First-principles data

compound & symmetry & case & lab value & theory & calculated energy gap [eV] \\
\hline
MgF2 & Pa-3 & at 2 GPa & MgF2 (P42/mnm) at ambient pressure: band gap = 12.4 eV (reflectance) & WC & 7.1 \\
CuCN & P6mm, No. 183 & - & - & rev-vdW-DF2 & 1.2 \\